Reported measurements

formula, source, volume of the conventional unit cell [Å³]
"Sr2BN2Cl (Pnma, 24 atoms per cell, single crystal, single-crystal diffraction)", experimental, 473.4
"Pb3O4 (minium, P42/mbc, Z = 4)", experimental, 510.1
"CeCoGeH (P4/nmm, Z = 2, diffraction)", experimental, 126.2
"K3NaS2O8 (P-3m1, 14 atoms per cell, diffraction)", experimental, 204.2